DFT results

Formula  Space group  System  Method  Remark  Result  measured
B2MoW3  Cmmm  spin polarization neglected  r2SCAN  -  bulk modulus 336 GPa  -
VW3O6  Pc  -  r2SCAN+U  -  largest atomic moment 1.63 μB; magnetisation 0.00 T; lead of parallel spins over the best other order -269 meV per magnetic atom  -
BAs containing 10^18.6 Be atoms/cm³, grown at 900 °C and anion richness 0.4 (0 = anion-poor, 1 = anion-rich)  -  -  VASP (PBEsol with hybrid band edges)  -  log10 of the holes per cm³ 18.54; supersaturation -0.295 eV  -
Ba2Fe2O5  P21/m  -  r2SCAN+U  -  largest atomic moment 3.65 μB; magnetisation 0.00 T; lead of parallel spins over the best other order -239 meV per magnetic atom  BaFeO2.5 (monoclinic vacancy-ordered perovskite, P21/c): ordered moment 3.8 μB (for Fe, 300 K, neutron powder diffraction)
Br3ClRb4  Pm-3m  -  PET-OMAD-S (machine-learned potential)  -  shear modulus (Hill average) 7.36 GPa; Young's modulus (Hill average) 18.93 GPa; highest zone-centre vibration of the computed cell 94.12 cm⁻¹; energy of mixing from RbCl and RbBr in the Fm-3m structure 5.593 meV/atom; Poisson's ratio (Hill average) 0.285; longitudinal speed of sound in a polycrystal 2.730 km/s  -
AlB5N6  R3  -  TPSS  -  mean electron effective mass 0.45 m_e  -
CrNiRh  Amm2  no spin  r2SCAN  -  formation energy 0.09 eV/atom  -
CsFe(SO4)2  P-3  -  r2SCAN+U  -  largest atomic moment 4.08 μB; magnetisation 0.00 T; lead of parallel spins over the best other order -5 meV per magnetic atom  -
BaCaSr2  F-43m  -  r2SCAN  -  volume 54.5 Å³/atom  -
C2HfSi  P3m1  at a pressure of 2 GPa  PBEsol  -  lattice constant a 3.345 Å; lattice constant c 5.290 Å; density 7.471 g/cm³; mean distance to the nearest neighbour 1.938 Å; shortest distance from C to its first shell of neighbours 1.846 Å; longest distance from C to its first shell of neighbours 2.216 Å  -
Ge2Pd  Cmce  -  r2SCAN  -  density 8.01 g/cm³; cohesive energy 4.09 eV/atom; states at Fermi level 0.338 per eV per atom  -
rock-salt ZrN  Fm-3m  -3% biaxial strain in the (001) plane, other dimensions held  PBEsol  -  lowest optical phonon at the zone centre (negative if imaginary) 500.0 cm⁻¹; resistivity from phonons at 300 K (in the basal plane) 8.112 μΩ cm; resistivity from phonons at 300 K (along c) 11.23 μΩ cm; electron-phonon coupling constant λ 0.635; electrons' mean free path at 300 K 7.412 nm  unstrained ZrN (Fm-3m): resistivity 20 μΩ cm (ceramic), electron–phonon coupling constant 0.627 (by McMillan's formula from the critical temperature); unstrained ZrN (rock-salt, Fm-3m): resistivity 13.6 μΩ cm (bulk, approximate)
AgBi2CsO4  C2/m  -  r2SCAN  -  density 6.59 g/cm³; cohesive energy 3.56 eV/atom  -
BBa4H2N3  R-3m  -  HSE06  -  formation energy -0.75 eV/atom  -
TaNbAl2  Fm-3m  -  PBE  -  volume 16.8 Å³/atom  -
NaRbS  P4/nmm  -  r2SCAN+rVV10  -  density 2.86 g/cm³; energy above competing phases -47 meV/atom; cohesive energy 2.98 eV/atom  -
BaHO13P3Pb4  P6_3  -  r2SCAN  -  strongest infrared line 975 cm⁻¹; strength of the strongest infrared line 4673 km/mol per formula unit; strength per volume of all the infrared lines 49.78 km/mol per Å³; share of the strongest infrared line in the strength of all 29 %; highest vibration at Γ, without the longitudinal shift 3743 cm⁻¹  -
H20Si17O7F14  P1  -  r2SCAN+rVV10  -  formation energy -1.55 eV/atom  -
F5ThTl  Amm2  -  HSE06  -  volume 18.5 Å³/atom  -
AgS2Ti  P-3m1  -  r2SCAN  -  formation energy -1.04 eV/atom  -
MoS2: monolayer MoS2 with 3 H added and 1 S removed, structure 5e11c7  -  -  Ours   (PBEsol)  -  energy from the start 0.43 eV  -
H–Si–O–Si(NH)–OCH3 surface dimer (ε = −1%)  -  -  PBE  -  strain and crowding energy 0.85 eV per dimer; ionisation energy 3.93 eV  -
AsIn3Se3  P3m1  -  r2SCAN+rVV10  -  density 5.64 g/cm³; energy above competing phases 20 meV/atom; cohesive energy 3.29 eV/atom  -
diplatinum silicide  Fm-3m  -  PBE  -  formation energy -0.70 eV/atom  Pt2Si (I4/mmm): formation enthalpy -190 kJ/mol (298.15 K, calorimetry)
Fe2O4Sr  F-43m  -  r2SCAN+U  -  largest atomic moment 3.62 μB; magnetisation 0.00 T; lead of parallel spins over the best other order -458 meV per magnetic atom  -
sodium lanthanum oxide  C2/m  -  r2SCAN  -  density 4.90 g/cm³; energy above competing phases 20 meV/atom; cohesive energy 5.54 eV/atom  -
wurtzite magnesium selenide  P6_3mc  -  PBEsol  -  lowest optical phonon at the zone centre (negative if imaginary) 53.86 cm⁻¹; mean lattice thermal conductivity at 300 K 16.95 W/(m K); lattice thermal conductivity across the c axis at 300 K 16.03 W/(m K); lattice thermal conductivity along the c axis at 300 K 18.78 W/(m K); mean lattice thermal conductivity at 300 K with a single isotope of each element 18.10 W/(m K)  -
L12 Au3Cu  -  -  r2SCAN  -  volume 16.1 Å³/atom  volume 15.76 Å³/atom (diffraction)
rock-salt cadmium oxide  -  +1.5% biaxial strain parallel to (111), zero out-of-plane strain  PBE  doubtful  density of states within about 0.2 eV of the Fermi level 0.043 states/eV per atom  -
Au2Cs4PSb  Amm2  -  r2SCAN  -  net magnetic moment 0.00 μB/atom  -
calcium chloride  Fm-3m  -  r2SCAN+rVV10  -  density 2.49 g/cm³; energy above competing phases 41 meV/atom; cohesive energy 4.38 eV/atom  CaCl2 (Pnnm): cohesive energy 291.5 kcal/mol; CaCl2 (hydrophilite, Pnnm): density 2.152 g/cm³ (given as specific gravity)
BaF8Pb3  Pm-3m  -  PBEsol  doubtful  mean linear thermal expansion coefficient at 300 K 26.45 10⁻⁶/K; mean Grüneisen parameter at 300 K 2.623  -